Computed values

Compound; Symmetry; Method; Bulk modulus [GPa]; experiment
tetragonal V₅Si₃; -; r²SCAN; 208; -
EuIrGe3; I4mm; HSE06+D3; 113; bulk modulus = 101.4 GPa (powder, synchrotron XRD in neon)
UBi; Pm3̄m, No. 221; r2SCAN+rVV10; 75; -
LiMgPdSn; F4̄3m, No. 216; r²SCAN; 83; -